Compound & Symmetry & Case & Method & Remark & Result & observed \\
\hline
Mg2TeS & I-42d & - & r2SCAN+rVV10 & - & bulk-to-shear modulus ratio 2.95; speed of sound (longitudinal) 4.73 km s⁻¹; transverse sound velocity 2.29 km s⁻¹; mean sound speed 2.57 km s⁻¹; T_Debye 254 K; glass limit of κ_lat 0.57 W/(m·K) & - \\
Ag1 S1 Se2 Sr1 Y1 & Cmcm & - & GGA-PBEsol & - & orientationally averaged effective hole mass (harmonic average) 0.370 mₑ; shear modulus (VRH average) 30.34 GPa; Young's modulus (Voigt–Reuss–Hill average) 77.05 GPa; Poisson's ratio from the Hill-averaged bulk and shear moduli 0.270; v_L (polycrystal) 4.154 km s⁻¹; polycrystalline transverse sound velocity 2.333 km s⁻¹ & - \\
Ba1 S2 Tl2 & R-3m & - & r2SCAN+rVV10 & - & DOS effective mass m_d* of the conduction band 1.7 mₑ; conduction band effective density of states N_c at 300 K 5.7e+19 cm⁻³; energy separation between the two lowest conduction bands 0.37 eV; effective hole mass 0.43 mₑ; valence-band density-of-states effective mass 0.41 mₑ; effective density of states in the valence band at 300 K 6.6e+18 cm⁻³ & - \\
Cu1 Rh1 Ti4 & Cmmm & - & r²SCAN & - & mean Bader charge on rhodium atoms -1.87 e; mean Bader charge on copper atoms -1.01 e & - \\
La3 Ni2 Pt1 Zn3 & P-62m & - & r²SCAN & - & E_form -0.53 eV atom⁻¹ & - \\
C3 Si2 & I-4m2 & - & TM & - & cell volume per atom 9.3 Å3/atom & - \\
type-II clathrate Na3Si17 & - & - & r2SCANh & - & cell parameter a 14.683 Å & a = 14.712 Å (clathrate-II, 300 K, synchrotron powder XRD) \\
SrAu3Ga & P63/mmc & - & r²SCAN & - & Fermi-level DOS projected onto Sr 4d orbitals (per eV per Sr atom) 0.32; Fermi-level DOS projected onto Au 5d orbitals (per eV per Au atom) 0.066; Fermi-level DOS projected onto Ga 4s orbitals (per eV per Ga atom) 0.10; Fermi-level DOS projected onto Ga 4p orbitals (per eV per Ga atom) 0.43 & - \\
As1 N1 Ni1 Sr2 & P4/mmm & - & r²SCAN & - & reflectance (λ = 450 nm) 46 %; reflectance (λ = 550 nm) 48 %; reflectance (λ = 633 nm) 46 %; reflectance (λ = 650 nm) 46 % & - \\
Cs2NpIr3O12 & R-3m & - & r²SCAN & - & spontaneous magnetization 0.012 T; Fermi-level spin polarization 25 % & - \\
ErAs(100) with a Fe(100) overlayer & - & - & r2SCAN+rVV10 & - & separation work 2.30 J m⁻²; minimum atom–atom distance between film and substrate 2.64 Å; interfacial contact potential -0.28 eV & - \\
Al1 Ga2 P3 & P6_3mc & - & GGA-PBEsol & - & min. optical phonon freq. at Γ (imag. as negative) 47.15 cm^-1; isotropic average of the lattice thermal conductivity tensor at 300 K 52.20 W/(m·K); κ_L perpendicular to c at 300 K 58.82 W/(m·K); c-axis lattice thermal conductivity at 300 K 38.98 W/(m·K); mean κ_lat of the monoisotopic crystal at T = 300 K 53.77 W/(m·K) & - \\
B1 H1 N2 Sr2 & Pnma & - & r2SCAN shifted to the HSE06 gap & - & long-wavelength limit of the optical refractive index n_∞ 1.93; electronic part of the relative permittivity (ε_el) 3.72; real part of the complex refractive index at 589 nm 1.99; birefringence Δn at long wavelengths 0.157; 589 nm birefringence 0.181; Abbe value 22 & - \\
Ra2FePaO6 & Fm-3m & - & r2SCAN+U & - & convex hull distance ΔE_hull 0.0 meV/atom; ρ_calc 8.98 g/cc; E_form (SOC) -3.106 eV atom⁻¹ & - \\
Ga2 Mg8 Ru1 & C2/m & - & r²SCAN & - & Ru 4d orbital occupancy per atom 8.3; normalized first moment of the occupied Ru 4d projected density of states about E_F -1.41 eV; Ga 4s orbital occupancy per atom 1.7; normalized first moment of the occupied Ga 4s projected density of states about E_F -6.28 eV; Ga 4p orbital occupancy per atom 3.7; normalized first moment of the occupied Ga 4p projected density of states about E_F -2.35 eV & - \\
Cu2 In1 La1 & Pmma & - & r²SCAN & - & cell volume per atom 20.7 Å3/atom & Cu2 In1 La1 (Fm-3m): volume = 20.04 Å³/atom (diffraction) \\
Mg4 Mn1 Se5 & Cm & - & r2SCAN+rVV10 & - & electric field gradient V_zz at Mn 0.21 ×10²¹ V/m²; EFG asymmetry parameter η at the Mn site 0.24; abs(C_Q) for Mn 1.66 MHz; max. NQR freq. (Mn) 0.494 MHz & - \\
Ca2 K1 Rb1 Sb2 & P4mm & at T = 300 K & r2SCAN+rVV10 & - & phonon frequency at 50% of cumulative κ_lat (grain size 100 nm) 46 cm^-1; phonon frequency at 90% of cumulative κ_lat (grain size 100 nm) 195 cm^-1 & - \\
La1 Sr5 Te6 & C2/m & - & r2SCAN+rVV10 & - & modulus of rigidity (G) 24.4 GPa; modulus of elasticity 60.8 GPa; ν 0.25; ρ_calc 5.14 g/cc; B 40.2 GPa; elastic anisotropy (universal index) 1.5 & - \\
A15 V3Rh & - & - & r²SCAN & - & one-dimensional rms displacement of V atoms at 298 K 0.062 Å; one-dimensional rms displacement of Rh atoms at 298 K 0.057 Å & - \\
Er1 K1 S2 & R-3m & - & r2SCAN+rVV10 & 4f levels left out & convex hull distance ΔE_hull 0.0 meV/atom; ρ_calc 4.52 g/cc & - \\
Cu1 Sc1 Zn1 & P-6m2 & - & r²SCAN & - & electric field gradient V_zz at Sc -1.12 ×10²¹ V/m²; EFG asymmetry parameter η at the Sc site 0.00; abs(C_Q) for Sc 5.96 MHz; max. NQR freq. (Sc) 1.28 MHz; electric field gradient V_zz at Cu 6.67 ×10²¹ V/m²; EFG asymmetry parameter η at the Cu site 0.00 & - \\
Sr2Al6O11 & Pnnm & - & r²SCAN & - & Sr rms displacement from equilibrium along a, ⟨u_a²⟩^(1/2), at 298 K 0.097 Å; rms displacement u_rms of Sr along [010] at T = 298 K 0.080 Å; r.m.s. amplitude of thermal vibration of Sr along the c-axis at T = 298 K 0.099 Å; Al rms displacement from equilibrium along a, ⟨u_a²⟩^(1/2), at 298 K 0.063 Å; rms displacement u_rms of Al along [010] at T = 298 K 0.067 Å; r.m.s. amplitude of thermal vibration of Al along the c-axis at T = 298 K 0.061 Å & - \\
Ag1 Au1 Br6 Rb2 & I4/mmm & - & r2SCAN+rVV10 shifted to the HSE06 gap & - & ordinary index n_o at 589 nm (E ⊥ c) 1.37; refractive index at 589 nm for light polarized along c 3.09 & - \\
HfS2/PtS2 vdW heterojunction & - & - & r2SCAN+rVV10 with HSE06 band edges & this method failed a lab check: barrier for holes & valence band offset ΔE_v (positive if lower in HfS2) -0.0332 eV & - \\
Br3 H1 Pu2 & C2/m & - & r2SCAN+rVV10 & - & d_NN(Pu–H) 2.39 Å; d_NN(Pu–Br) 2.92 Å & - \\
BN & Fmm2 & - & r2SCAN+rVV10 & - & hole effective mass along [001] 0.67 mₑ; effective hole mass parallel to a 0.83 mₑ; m*_h,b 1.9 mₑ & - \\
Ge1 Sn1 Sr2 Te4(10-1) surface & P2/m & Te-terminated, with SrSn beneath, from the bulk band edges & r2SCAN+rVV10 & - & surface electron affinity (EA) 2.66 eV & - \\
O6 Pb1 Ti2 & C2/m & n-type conduction & HSE06 + spin-orbit coupling & - & Seebeck coefficient at 300 K and a carrier concentration of 1e+18 cm⁻³ -454 μV/K; Seebeck coefficient at 300 K and a carrier concentration of 1e+19 cm⁻³ -261 μV/K; Seebeck coefficient at 300 K and a carrier concentration of 1e+20 cm⁻³ -102 μV/K; Seebeck coefficient at 300 K and a carrier concentration of 1e+21 cm⁻³ -38 μV/K & - \\
CdGeP2 chalcopyrite(100) surface & - & - & r2SCAN+rVV10 & - & surface formation energy 0.96 J m⁻² & - \\
y-Y2Si2O7 & - & O-site Se (Se_O) (site 5 of 5), 1 out of 28 & HSE & - & cell parameter a 5.076 Å; unit-cell parameter b 8.184 Å; c 7.388 Å; average nearest-neighbor distance at the doped site 2.170 Å; relative change in volume per atom 2.969 % & - \\
Al1 Ba1 Sn1 & P6_3/mmc & - & r²SCAN & - & cell volume per atom 32.6 Å3/atom & - \\